Antimony replacing tellurium in Cd5S2Se2Te (Cm) (on 1 of 4 sublattice sites) was studied in DFT-HSE06 (remark: doubtful), where its calculated maximum gap around the Fermi energy equals 0.562 eV. Cu3NbSe3Te (R3m) was studied in DFT-HSE06, where its calculated maximum gap around the Fermi energy equals 1.944 eV and its calculated E_LUMO − E_HOMO equals 1.944 eV. Vanadium replacing tin in rock-salt tin monotelluride (on 1 of 16 sublattice sites) was studied in B3LYP, where its calculated maximum gap around the Fermi energy equals 0.877 eV, its calculated E_LUMO − E_HOMO equals 0.877 eV, its total spin magnetic moment of the cell equals 3 μ_B and its largest on-site spin moment equals 2.895 μ_B. As measured, undoped SnTe (Fm-3m) has a band gap of 0.18 eV. Within M06-2X, lithium replacing copper in hexagonal beta-CuCNS (on 1 of 8 sublattice sites) is found to have a calculated maximum gap around the Fermi energy of 6.134 eV and a calculated E_LUMO − E_HOMO of 6.134 eV. In experiments on undoped CuCNS (P63mc), the band gap is 3.6 eV. Ga4P2AsSb (P2221) was studied in HISS, where its calculated maximum gap around the Fermi energy equals 1.671 eV and its calculated E_LUMO − E_HOMO equals 1.671 eV. Within HISS, tellurium replacing tantalum in trirutile Ta2VO6 (Te doping level: 12.5%) (remark: not the ground state; doubtful: the cell isn't fully relaxed) is found to have a calculated maximum gap around the Fermi energy of 2.044 eV, a calculated E_LUMO − E_HOMO of 2.044 eV, a total spin magnetic moment of the cell of 11 μ_B and a largest on-site spin moment of 2.419 μ_B. The neutral scandium vacancy in thortveitite (scandium pyrosilicate) (C2/m) (33 atoms per supercell) was studied in DFT-HSE06, where its calculated maximum gap around the Fermi energy equals 4.464 eV, its calculated E_LUMO − E_HOMO equals 0.794 eV, its total spin magnetic moment of the cell equals 3 μ_B and its largest on-site spin moment equals 0.620 μ_B. bronze-phase titanium(IV) oxide was studied in DFT-HSE06, where its calculated maximum gap around the Fermi energy equals 4.447 eV and its calculated E_LUMO − E_HOMO equals 4.447 eV. In the lab, TiO2 (C2/m) shows a band gap of 3.0 eV (TiO2 (B), n-type). A neutral selenium antisite on the sulfur site (site 2 of 2) in Mg3S2Se (Cc) (72 atoms per supercell) was studied in PBEsol+D3(BJ), where its calculated maximum gap around the Fermi energy equals 2.900 eV and its calculated E_LUMO − E_HOMO equals 2.900 eV. In5AlP4As2 (P-4m2) was studied in DFT-HSE06, where its calculated maximum gap around the Fermi energy equals 1.237 eV and its calculated E_LUMO − E_HOMO equals 1.237 eV. Germanium replacing antimony in α-caesium antimony chloride (P-3m1) (on 1 of 4 sublattice sites) was studied in DFT-HSE06 (remark: doubtful: the moment doesn't fit the electron count, so bands are partly filled on this k-mesh), where its calculated maximum gap around the Fermi energy equals 1.931 eV, its calculated E_LUMO − E_HOMO equals 0.000 eV, its total spin magnetic moment of the cell equals 0.500 μ_B and its largest on-site spin moment equals 0.154 μ_B. Measurements on undoped Cs3Sb2Cl9 (P-3m1) find an optical gap of 2.86 eV (295 K, UV-vis absorption). Within DFT-HSE06, tin replacing indium in InGaAl2Sb4 (I-4) (on 1 of 5 sublattice sites) is found to have a calculated maximum gap around the Fermi energy of 1.088 eV and a calculated E_LUMO − E_HOMO of 0.000 eV. A neutral Mn-on-Ni antisite in Na2MnNiO4 (P2/m) (32-atom cell) was studied in DFT-HSE06 (remark: doubtful: the run may have ended in a false, metastable or unconverged electronic or spin state), where its calculated maximum gap around the Fermi energy equals 0.969 eV, its calculated E_LUMO − E_HOMO equals 0.000 eV, its total spin magnetic moment of the cell equals 21 μ_B and its largest on-site spin moment equals 3.701 μ_B. Within r2SCAN0, ilmenite-type ZnSnO3 (R-3) is found to have a calculated maximum gap around the Fermi energy of 4.510 eV and a calculated E_LUMO − E_HOMO of 4.510 eV. Measurements on it find an optical gap of 3.7 eV (at an unstated temperature, by optical absorption). Within PBE0, bromine replacing oxygen (site 3 of 5) in K2MgH4Cr2O10 (P-1) (on 1 of 20 sublattice sites) (remark: doubtful) is found to have a calculated maximum gap around the Fermi energy of 3.297 eV. Within DD-PBE0, zirconium replacing titanium (site 1 of 2) in hexagonal barium titanium oxide (on 1 of 6 sublattice sites) is found to have a calculated maximum gap around the Fermi energy of 3.554 eV and a calculated E_LUMO − E_HOMO of 3.554 eV. When undoped BaTiO3 (perovskite, P4mm) is measured, the band gap is 3.3 eV (approximate). Within r2SCANh, InGa4AlSb6 (P2) is found to have a calculated maximum gap around the Fermi energy of 0.962 eV and a calculated E_LUMO − E_HOMO of 0.962 eV. cadmium silicon diphosphide (I-42d) was studied in DFT-HSE06, where its calculated maximum gap around the Fermi energy equals 2.014 eV and its calculated E_LUMO − E_HOMO equals 2.014 eV. When it is measured, the band gap is 2.2 eV (chalcopyrite, 0 K). AgHg2I5 (P1) was studied in DSH, where its calculated maximum gap around the Fermi energy equals 3.120 eV and its calculated E_LUMO − E_HOMO equals 3.120 eV. The neutral tellurium vacancy in MgTl2SiTe4 (I-42m) (32 atoms per supercell) was studied in GW (G0W0@r2SCAN), where its calculated maximum gap around the Fermi energy equals 1.129 eV and its calculated E_LUMO − E_HOMO equals 1.129 eV. Indium replacing strontium in cubic double perovskite strontium aluminum tantalate (In doping level: 25%) was studied in DFT-HSE06 (remark: doubtful), where its calculated maximum gap around the Fermi energy equals 1.455 eV, its total spin magnetic moment of the cell equals 0.500 μ_B and its largest on-site spin moment equals 0.260 μ_B. Within vdW-DF-cx, bismuth replacing selenium (next to 1 Cu and 2 Sc) in BaScCuSe3 (P21/m) (on 1 of 12 sublattice sites) is found to have a calculated maximum gap around the Fermi energy of 0.399 eV and a calculated E_LUMO − E_HOMO of 0.000 eV. InSiTe3 (P-31m) was studied in HSE06+SOC, where its calculated maximum gap around the Fermi energy equals 0.883 eV and its calculated E_LUMO − E_HOMO equals 0.883 eV. Within DD-PBE0, CaMg5Se6 (C2/m) is found to have a calculated maximum gap around the Fermi energy of 3.259 eV and a calculated E_LUMO − E_HOMO of 3.259 eV.